Simulation summary

crystal; symmetry; case; functional; remark; result; lab value
a-Ge₄₉Te₅₁ (at.%); -; -; r2SCAN+rVV10; "a learned potential made the glass; its conductivities tend to be high"; "Cahill-Pohl minimum thermal conductivity at 300 K 0.31 W/(m K); Cahill-Pohl minimum thermal conductivity at high temperature 0.32 W/(m K); longitudinal speed of sound 2.64 km/s; transverse speed of sound 1.46 km/s"; -
Ba2AuIn7; P-4m2; -; r2SCAN meta-GGA; -; "states at the Fermi level per eV per atom of its element (Ba 5d) 0.36; states at the Fermi level per eV per atom of its element (Au 5d) 0.095; states at the Fermi level per eV per atom of its element (In 5s) 0.042; states at the Fermi level per eV per atom of its element (In 5p) 0.30"; -
Ti2RhPt5; Pbam; -; r2SCAN meta-GGA; -; "states at the Fermi level per eV per atom of its element (Ti 3d) 0.17; states at the Fermi level per eV per atom of its element (Rh 4d) 0.80; states at the Fermi level per eV per atom of its element (Pt 5d) 0.47"; -
2H delafossite AlAuO₂; -; -; r2SCAN meta-GGA; -; "quadrupole coupling size (O) 3.41 MHz; highest NQR line (O) 1.02 MHz"; -
cubic Rb2TiF6; Fm-3m; holes; r2SCAN+SOC; The holes are so heavy that they may hop rather than move in bands, which the calculation assumes; "Seebeck coefficient at 600 K (doping 1e+18 per cm³) 892 μV/K; Seebeck coefficient at 600 K (doping 1e+19 per cm³) 694 μV/K; Seebeck coefficient at 600 K (doping 1e+20 per cm³) 496 μV/K; Seebeck coefficient at 600 K (doping 1e+21 per cm³) 296 μV/K"; -
monoclinic Y-Mg-Ag compound Y₄Mg₅Ag; C2/m; -; r2SCAN meta-GGA; -; "permittivity at 633 nm (ε1) -4.5; permittivity at 633 nm (ε2) 15"; -
orthorhombic Nd₃NS₃; Pnma; -; HSE06 hybrid DFT; -; volume 23.2 Å³/atom; -
monoclinic SnCaSiO₅; C2/c; -; B3LYP; of the electrons alone, at long wavelengths; "refractive index 1.76; birefringence 0.0456"; refractive index = 1.784 (malayaite, at 589 nm, single value given for biaxial mineral)
spiroffite-type Co₂Te₃O₈; -; -; DFT (PBEsol); -; bulk modulus 54 GPa; bulk modulus = 40 GPa (powder, synchrotron X-ray diffraction in neon)
orthorhombic Hf-Ti-Mn compound HfTiMn; Imma; -; r2SCAN meta-GGA; -; "absorption of a small sphere in water (400 to 700 nm) 15 μm²/μm³; absorption of a small sphere in water (700 to 1350 nm) 5.2 μm²/μm³"; -
tetragonal barium strontium scandium oxide (Ba₂SrSc₂O₆); I4/mmm; electrons as charge carriers; r2SCAN+SOC; -; "highest power factor over relaxation time (300 K) 5.8 ×10¹⁰ W/(m K² s); highest power factor over relaxation time (600 K) 11 ×10¹⁰ W/(m K² s); highest power factor over relaxation time (900 K) 17 ×10¹⁰ W/(m K² s)"; -
orthorhombic rubidium thallium mercury chloride (Rb₂TlHgCl₅); Cmcm; -; r2SCAN+rVV10; -; energy of formation -1.56 eV/atom; -
orthorhombic magnesium zinc selenide (Mg₃ZnSe₄); Amm2; -; r2SCAN+SOC; doubtful: it includes the strain energy of another functional's geometry; energy of formation -1.30 eV/atom; -
Zn₂SnO₄(001) [Imma] [spinel (100)] grown on MnO(100) [Fm3̄m]; -; -; r2SCAN+rVV10; -; "work of separation 2.14 J/m²; shortest distance across 2.10 Å; interface dipole 0.67 eV"; -
La3MgO; Cmmm; -; r2SCAN+rVV10; -; "shear modulus 27.8 GPa; Young's modulus 70.5 GPa; Poisson ratio 0.27; density 5.63 g/cm³; hydrostatic bulk modulus 50.4 GPa; universal anisotropy index 0.22"; -
rhombohedral lanthanum cobalt indium carbide (La₆CoIn₂C); R3̄; -; r2SCAN meta-GGA; -; "reflectance (450 nm) 52 %; reflectance (550 nm) 53 %; reflectance (633 nm) 50 %; reflectance (650 nm) 49 %"; -